Calculated properties

OFR2 run on ZrRuZn2 [P4/mmm] (remark: doubtful: it includes the strain energy of another functional's geometry) finished: ΔEf = -0.25 eV/atom
r²SCAN+rVV10 run on Al3CoMg2O8 [R-3m, #166] finished: ΔEf = -2.97 eV/atom
r²SCAN+rVV10 run on Br2GaI [P63/mmc, #194] (remark: doubtful: it includes the strain energy of another functional's geometry) finished: ΔEf = -0.46 eV/atom
PET-OMat-S (machine-learned potential) run on N6Nb3Ta5 [C2/m, #12] finished: ΔEf = -0.96 eV/atom
DFT-r2SCAN run on BCuHg2S4 [I-4, #82] finished: ΔEf = -0.31 eV/atom
DFT-r2SCAN run on CaMg6Zn6 [P6/mmm, #191] finished: ΔEf = -0.14 eV/atom
revPBE+D3 run on Heusler Ni2HfAl [Fm-3m] finished: ΔEf = -0.64 eV/atom; vs observed: formation enthalpy -232.8 kJ/mol, or -0.6032 eV/atom (high-temperature direct synthesis calorimetry)
rSCAN run on BaCaTaNbO6 [F-43m] (remark: doubtful: it includes the strain energy of another functional's geometry) finished: ΔEf = -3.11 eV/atom
DFT-PBEsol run on MoPt2W [Pmmm, #47] finished: ΔEf = -0.26 eV/atom
DFT-r2SCAN run on Ni3Pt5Si4 [I-42m], I-42m order with 42% unlike pairs finished: ΔEf = -0.62 eV/atom
DFT-r2SCAN run on LaTiB4 [P6/mmm] finished: ΔEf = -0.69 eV/atom
r²SCAN-L run on Cu2Sb [P4/nmm] finished: ΔEf = 0.06 eV/atom; vs observed: formation enthalpy -12.6 kJ/mol, or -0.0435 eV/atom (γ)
r²SCAN+rVV10 run on Ga2I8InTl [I-4m2, #119] finished: ΔEf = -0.56 eV/atom
r²SCAN+rVV10 run on BaRb2SnTe4 [I-42m, #121] finished: ΔEf = -1.15 eV/atom
r²SCAN+rVV10 run on La4BiPTe2 [P2/m] finished: ΔEf = -1.72 eV/atom
DFT-PBE run on La5Ni2Sn4 [Pbam, #55] finished: ΔEf = -0.66 eV/atom
DFT-PBEsol run on NbS4Y [I41/a, #88] finished: ΔEf = -1.28 eV/atom
r²SCAN+SOC run on CdMg2 [C2/c, #15] finished: ΔEf = -0.07 eV/atom
SCAN+rVV10 run on indium niobate [I-4m2, #119] finished: ΔEf = -2.50 eV/atom
DFT-r2SCAN run on CaINSr [P-6m2, #187] finished: ΔEf = -1.41 eV/atom
DFT-r2SCAN run on trigonal cesium antimony chloride [P321, #150] finished: ΔEf = -1.64 eV/atom
PBE0 run on Cu2Y [Imma, #74] finished: ΔEf = -0.22 eV/atom
DFT-r2SCAN run on Zn2GaSn [I-42d] finished: ΔEf = 0.11 eV/atom
r²SCAN+rVV10 run on Fe3KO6Tl2 [P21, #4] finished: ΔEf = -1.47 eV/atom
PET-OMat-S (machine-learned potential) run on Ta4Cr2C3 [P3m1] finished: ΔEf = -0.39 eV/atom
DFT (LDA) run on Ag2S3 [Immm, #71] finished: ΔEf = 0.10 eV/atom
DFT-r2SCAN run on B2GeMn5 [I4/mcm, #140] finished: ΔEf = -0.26 eV/atom
r²SCAN+rVV10 run on Hg(CF3SO3)2·2H2O [P-1] finished: ΔEf = -1.35 eV/atom
r²SCAN+SOC run on MgRh2W [P4/mmm, #123] finished: ΔEf = -0.32 eV/atom
r²SCAN+rVV10 run on Ag3LiSe4Ti [P-43m, #215] finished: ΔEf = -0.68 eV/atom
DFT-r2SCAN run on CdHgTe2 [P213, #198] finished: ΔEf = -0.31 eV/atom
DFT-r2SCAN run on Au4CoS7Sn2 [C2, #5] (remark: not the ground state) finished: ΔEf = -0.27 eV/atom